Calculated properties

CaB2C2 (P4/mbm, No. 127) by DFT (r2SCAN) => interband imaginary permittivity ε″ at 3 eV 4.2, interband imaginary permittivity ε″ at 5 eV 2.9
LiCrGe2O6 pyroxene by r2SCAN0 => calculated smallest direct gap 6.39 eV
pyrite CoS2, double counting: fixed, bands: r2scan, kelvin: 600 by r2SCAN+DMFT at 600 K with a fixed double counting, paramagnetic => paramagnetic DMFT band gap 0.0 eV, max. long-lived local moment m_z (DMFT, PM phase) 0.75 μ_B, maximum instantaneous local moment along a single axis (DMFT) 1.47 μ_B [observed: CoS2 (Pa-3): band gap 0 eV (a metal, no gap)]
Ti3TaO (Pm-3m), partner: Mg(0001) by DFT (r2SCAN) => work of adhesion W_ad on Mg(0001) (r2SCAN) 2.52 J m⁻², wetting ratio with the magnesium (0001) surface calculated using the r²SCAN meta-GGA 2.06
Ba2Ag2Sn (C2/c, No. 15) by DFT (r2SCAN) => formation energy per atom -0.49 eV atom⁻¹
BaAcAg4 (P6/mmm, No. 191) by DFT (r2SCAN) => Ag 4d electron count per atom (filled states) 9.8, silver 4d band centre (filled states only, Fermi level at zero) -5.07 eV
CaLaCoNbO6 (Pc, No. 7) by r2SCAN+U => √⟨u_a²⟩ of Co at 298 K 0.069 Å, rms displacement of Co along the b axis at 298 K 0.069 Å, square root of the c-axis mean-square displacement (MSD) of Co at 298 K 0.066 Å, √⟨u_a²⟩ of Nb at 298 K 0.062 Å, rms displacement of Nb along the b axis at 298 K 0.062 Å, square root of the c-axis mean-square displacement (MSD) of Nb at 298 K 0.062 Å
Ag9Cu (P4/m), +3% biaxial strain in the (100) plane, other dimensions held by DFT (r2SCAN) => DOS within ~0.2 eV of E_F 0.278 states/eV per atom, energy relative to the unstrained structure 19.05 meV/atom, mean in-plane stress (negative in compression) 5.661 GPa